First-principles data

K5TaO4Cl2 in Amm2 / DFT-r2SCAN / energy above hull (E_hull): 53 meV atom⁻¹ / cohesive energy Ec: 4.51 eV/atom / calculated density: 3.06 g/cc / formation energy per atom including spin-orbit coupling: -2.332 eV/atom
W5Si3 (110)/GaPO4 (10-12) / r2SCAN+rVV10 / shortest distance across the interface: 2.01 Å / potential step due to the interface dipole: -2.19 eV
SrCu3 in R-3m / DFT-r2SCAN (remark: metallic, and in good metals electrons carry most of the heat) / electronic thermal conductivity from the Wiedemann–Franz law at 300 K: 84 W/m·K / B/G: 2.23 / speed of sound (longitudinal): 4.12 km/s / transverse acoustic velocity: 2.18 km/s / Debye sound velocity vD: 2.44 km/s / Debye temperature θD: 268 K / minimum phonon thermal conductivity: 0.65 W/m·K
Ag3RbS2 in P-4m2, at 0.5 GPa / DFT-HSE06 / average volume per atom: 23.8 Å^3/atom; vs experiment: Ag3RbS2 (C2/m) at ambient pressure: volume 23.08 Å³/atom (diffraction)
MoMn2P12 in C2/c / DFT-r2SCAN / m*_DOS (electrons): 2.1 mₑ / effective density of states for electrons at T = 300 K: 7.8e+19 per cm³ / energy difference between the first and second conduction bands: 0.61 eV / hole effective mass mp*: 3.8 mₑ / hole DOS effective mass: 4.9 mₑ / effective density of states in the valence band at 300 K: 2.7e+20 per cm³
Ruddlesden–Popper LiLaTiO4 / DFT-HSE06 / theoretical direct band gap: 4.14 eV / theoretical SOC-corrected band gap: 4.03 eV
Sr2CaRh4Sb3 in P-4m2 / DFT-r2SCAN / average volume per atom: 22.4 Å^3/atom
RbCu3S2 in C2/m, holes in the valence band / r2SCAN + spin-orbit coupling (remark: The undoped crystal's own electrons and holes change the coefficient by 10 μV/K or more up to 10¹⁹ per cm³ at 900 K, and the second set's often at heavier doping and lower temperature too. Those values hang on the gap, and on giving electrons and holes the same relaxation time. r2SCAN usually makes a gap too narrow. HSE06 gives these bands a gap of 1.54 eV) / absolute Seebeck coefficient S(T = 600 K) at doping level N = 1e+18 cm⁻³: 677 μV/K / absolute Seebeck coefficient S(T = 600 K) at doping level N = 1e+19 cm⁻³: 484 μV/K / absolute Seebeck coefficient S(T = 600 K) at doping level N = 1e+20 cm⁻³: 286 μV/K / absolute Seebeck coefficient S(T = 600 K) at doping level N = 1e+21 cm⁻³: 101 μV/K